Computed values

V-Co compound VCo3 (Fm-3m) by DFT-r2SCAN → mean atomic volume 11 Å3/atom; vs expt.: VCo3 (P6/mmm): volume 11.21 Å³/atom (diffraction)
NbBS (P63/mmc) by r2SCAN+rVV10 → mean atomic volume 14 Å3/atom
In2GaN3 (I4/mmm) by TPSS → mean atomic volume 12 Å3/atom
fluorite-type niobium dihydride by DFT-PBEsol → mean atomic volume 8 Å3/atom; vs expt.: volume 7.92 Å³/atom (diffraction)
Cs2PbCdTe4 (cesium lead cadmium telluride) (I-42m) by r2SCAN+rVV10 → mean atomic volume 39 Å3/atom
Mg2Zn2Ta2O9 (magnesium zinc tantalum oxide) (P-3), NSP calculation by r2SCAN+rVV10 → mean atomic volume 11 Å3/atom
elpasolite K2NaInF6 by optB88-vdW → mean atomic volume 16 Å3/atom
Yb2OF2 (P-3m1) by DFT-r2SCAN → mean atomic volume 14 Å3/atom